Calculated properties

At the PBEsol+DMFT level, Fe1 Mn4 (I4/m) shows an electronic specific-heat coefficient γ of 89.90 mJ/(mol K²). According to PBEsol+DMFT, Al1 Cu2 Ni1 Te4 (I-42m) has an electronic specific-heat coefficient γ of 14.272 mJ/(mol K²). According to PBEsol+DMFT, Au2 Nb1 V1 (P4/mmm) (+1.5% biaxial strain in the (110) plane) has an electronic specific-heat coefficient γ of 16.848 mJ/(mol K²). At the PBEsol+DMFT level, Hf1 Rh2 Sc1 (Fm-3m) shows an electronic specific-heat coefficient γ of 7.684 mJ/(mol K²). At the PBEsol+DMFT level, Au3 In2 Pd3 (Pmmm) shows an electronic specific-heat coefficient γ of 5.344 mJ/(mol K²). According to PBEsol+DMFT, As2 Ni1 Ti6 (P-62m) has an electronic specific-heat coefficient γ of 24.237 mJ/(mol K²). According to PBEsol+DMFT, TiCo8 (I4/mmm) (-2.4% uniaxial strain along [001]) has an electronic specific-heat coefficient γ of 91.35 mJ/(mol K²). At the PBEsol+DMFT level, the (110) surface of Ru2 W1 Zn1 (P4/mmm) (4.3 Å film) shows an electronic specific-heat coefficient γ of 10.036 mJ/(mol K²). At the PBEsol+DMFT level, the (100) surface of TiVAs (P4/nmm) (5.3 Å film) shows an electronic specific-heat coefficient γ of 10.620 mJ/(mol K²). According to PBEsol+DMFT, Hf2TiN3 (P21/m) has an electronic specific-heat coefficient γ of 5.406 mJ/(mol K²). According to PBEsol+DMFT, Mo1 Se4 Sn1 (Cm) has an electronic specific-heat coefficient γ of 6.900 mJ/(mol K²). According to PBEsol+DMFT, cubic Laves phase YCo2 (+1.6% biaxial strain in the (111) plane) has an electronic specific-heat coefficient γ of 12.675 mJ/(mol K²). Experiment gives unstrained YCo2 (Fd-3m) a Sommerfeld coefficient of 36.3 mJ/(mol K²). At the PBEsol+DMFT level, Co1 Ru5 Ta2 (I4/mmm) (at 1.5 GPa) shows an electronic specific-heat coefficient γ of 27.104 mJ/(mol K²). According to PBEsol+DMFT, cubic niobium-tin (Nb3Sn) (-2% uniaxial strain along [111]) has an electronic specific-heat coefficient γ of 19.276 mJ/(mol K²). As measured, unstrained Nb3Sn (A15, Pm-3n) has a Sommerfeld coefficient of 54.8 mJ/(mol K²). At the PBEsol+DMFT level, Ir5 Ni3 (I-4m2) shows an electronic specific-heat coefficient γ of 34.040 mJ/(mol K²). According to PBEsol+DMFT, Al1 Ga1 Ni1 Ru1 (Pmmm) has an electronic specific-heat coefficient γ of 3.412 mJ/(mol K²).